What is the first ionization potential of Zr? It is 640 kJ/mol.

For Pd, the first ionization potential is 804 kJ/mol.

For Tl, the first ionization potential is 589 kJ/mol.

For Eu, the first ionization potential is 547 kJ/mol.